| Formula | Space group | System | experiment | Theory | Remark | Result |
|---|---|---|---|---|---|---|
| AuCa2Si3Zn4 | P-4m2 | - | - | DFT-r2SCAN | - | interband part of Im ε(ω) at a photon energy of 0.5 eV 22; interband part of Im ε(ω) at a photon energy of 0.75 eV 19; interband part of Im ε(ω) at a photon energy of 1 eV 19; interband part of Im ε(ω) at a photon energy of 1.25 eV 14; interband part of Im ε(ω) at a photon energy of 1.5 eV 14; interband part of Im ε(ω) at a photon energy of 2 eV 15 |
| Bi2Te3 | C2/m | - | Bi2Te3 (R-3m): volume = 33.87 Å³/atom (diffraction) | r²SCAN+D3(BJ) | - | V/N 36 Å³ per atom |
| InIrZr | P-62m | - | - | DFT-r2SCAN | the magnetic order is undecided | maximum local magnetic moment 0.23 Bohr magnetons; magnetic polarization J 0.02 T; absolute spin polarisation at the Fermi level 23 %; magnetic energy difference ΔE = E_other − E_FM (lowest-energy other order) 1 meV per magnetic atom |
| Mn4AuS8 | F-43m | - | - | DFT-r2SCAN | - | local magnetic moment on Au -0.11 Bohr magnetons; local magnetic moment on Mn 3.32 Bohr magnetons |
| C4H21NO6 | P21/m | - | - | r²SCAN+rVV10 | - | shear elastic modulus 7.1 GPa; tensile modulus 18.6 GPa; Poisson ratio (ν) 0.30; ρ_calc 1.23 g/cm3; B 15.3 GPa; universal anisotropic index 0.91 |
| GaAl7N8 | Cm | - | - | DFT-r2SCAN | - | temperature coefficient of the valence band edge at 300 K (fixed lattice) 0.18 meV/K; zero-point shift ΔE_VBM without lattice expansion 189 meV; fixed-lattice ΔE_VBM(300 K) 214 meV |
| pyrochlore samarium dititanate | - | - | - | DFT-HSE06 | 4f moments left out | net spin moment 0.0 Bohr magnetons per atom |
| P-31m Ta2N(11-2-1) on Fm-3m PbS(110) | - | - | - | r²SCAN+rVV10 | - | closest atomic contact across the interface 2.44 Å |
| Cd3I3Sb | Pm | - | - | DFT-r2SCAN | - | bulk modulus B 14 GPa |
| Fe2Pd6Zn | Fmmm | - | - | DFT-r2SCAN | - | net spin moment 0.0 Bohr magnetons per atom |
| YScIr2Ga4 | Amm2 | - | - | DFT-r2SCAN | - | CIELAB lightness 77; a* coordinate in CIELAB color space 4; CIE 1976 b* coordinate 6; C* 7 |
| W8Co | I4/mmm | - | - | DFT-PBEsol | doubtful: two programs disagree under PBEsol | net spin moment 0.2 Bohr magnetons per atom |
| CCa3Te | P-1 | - | - | DFT-r2SCAN | - | ρ_calc 2.83 g/cm3; E_compound − E_competing phases 67 meV atom⁻¹; cohesive energy per atom 4.02 eV per atom; density of states at the Fermi level 0.39 per eV per atom |
| BaPd | Pnma | - | - | DFT-r2SCAN | - | Ba 5p PDOS per atom integrated over occupied states 6.0; barycentre of the filled part of the Ba 5p band referenced to the Fermi energy -13.72 eV; Pd 4d PDOS per atom integrated over occupied states 9.7; barycentre of the filled part of the Pd 4d band referenced to the Fermi energy -2.34 eV |
| I-4 Cu2ZnSnSe4(001) on P4/nmm BiOF(001) | - | - | - | r²SCAN+rVV10 | - | interfacial work of separation 0.674 J/m^2; closest atomic contact across the interface 2.07 Å; interface dipole potential 0.768 eV |
| NpRb2S3 | C2/m | - | - | r²SCAN+rVV10 | - | electron effective mass along a 5.7 m_0 |
| AlNiPdSiSr | Pma2 | - | - | MACE-MPA-0 (machine-learned potential) | - | bulk modulus B 79 GPa |
| Ni2Pd4Cu3 | I4/mmm | - | - | DFT-r2SCAN | - | E_f -0.1 eV per atom |
| LuO6Pa2 | Immm | - | - | DFT-r2SCAN | - | absorption cross section per unit volume of a small sphere in water from 400 to 700 nm 0.74 μm²/μm³; absorption cross section per unit volume of a small sphere in water from 700 to 1350 nm 6.9 μm²/μm³ |
| Ti4IrNiAl6 | Imm2 | - | - | OFR2 | - | computed VBM–CBM gap 0.0 eV |
| RuSe3Y4 | Cmmm | - | - | DFT-r2SCAN | - | electronic DOS at the Fermi energy 0.53 per eV per atom |
| S8V7 | P-1 | - | - | DFT-r2SCAN | - | elastic tensor component C24 5.3 GPa; elastic tensor component C25 4.4 GPa; elastic tensor component C26 -0.1 GPa; elastic tensor component C34 -0.2 GPa; elastic tensor component C35 0.9 GPa; elastic tensor component C36 -1.2 GPa |
| GeSi2Ta6 | P-62m | - | - | DFT (LDA) | - | V/N 16 Å³ per atom |
| beryllium diphosphide (BeP2) | C2/c | - | - | DFT-r2SCAN | - | phonon contribution to the Helmholtz free energy (T = 50 K) 74 meV atom⁻¹; phonon contribution to the Helmholtz free energy (T = 100 K) 74 meV atom⁻¹; phonon contribution to the Helmholtz free energy (T = 200 K) 67 meV atom⁻¹; phonon contribution to the Helmholtz free energy (T = 298 K) 55 meV atom⁻¹; phonon contribution to the Helmholtz free energy (T = 600 K) -18 meV atom⁻¹; phonon contribution to the Helmholtz free energy (T = 1000 K) -170 meV atom⁻¹ |
| Ag3Sn | I4/mmm | - | - | DFT-r2SCAN | - | (1/ρ)(dρ/dT) at 300 K 0.34 % per K; electrical resistivity at 77 K 2.2 μΩ cm; 8 nm wire resistivity at 300 K along the best of three axes 22 μΩ cm; 300 K current-weighted mean free path of conduction electrons 12 nm; τ_Drude (300 K) 9.5 fs; carrier thermal conductivity at 300 K according to the Wiedemann–Franz law 71 W/m-K |
| Pd6SiY2 | R-3m | - | - | DFT-r2SCAN | - | electric field gradient V_zz at Si -3.19 ×10²¹ V/m²; asymmetry parameter η of the Si EFG tensor 0.00 |
| dicalcium silicate (Ca2SiO4) | Fd-3m | - | Ca2SiO4 (β, P21/c): density = 3.28 g/cm³ (293 K) | DFT-r2SCAN | - | ρ_calc 3.38 g/cm3; E_compound − E_competing phases 231 meV atom⁻¹; cohesive energy per atom 5.98 eV per atom |
| MnFeSe2 | P-4m2 | +3% uniaxial strain along [001] | - | r²SCAN+rVV10 | - | density of states within about 0.2 eV of the Fermi energy 0.472 states/eV per atom; avg. Fermi velocity v_F 3.563 10⁵ m/s; spin polarization P close to the Fermi level 0.14 %; maximum local spin moment 2.778 Bohr magnetons |
| AlNi2Rh | P4/mmm | - | - | HISS | doubtful: it relaxed to a cell whose proportions differ from the given one's by over 8% | lowest optical phonon frequency at Γ (imaginary shown as negative) 153.7 cm⁻¹ |
| BaP2RhRu | I-4m2 | - | - | DFT-r2SCAN | - | real part ε_1 of the complex permittivity for 633 nm light 6.0; imaginary part of the dielectric function at 633 nm 14 |
| non-crystalline SiAlScTiOx (Si:Al:Sc:Ti = 49:27:15:9) | - | - | - | a learned potential | - | volumetric mass density 2.626 g/cm3; total atom concentration 72.639 atoms/nm³; mean coordination of the cations 4.380 |
| Ag2MgMnO4 | P2/m | at a temperature of 300 K | - | r²SCAN+U | - | κ_L,a 16 W/m-K; κ_lat (b axis) 29 W/m-K; lattice thermal conductivity κ_l in the c direction 30 W/m-K |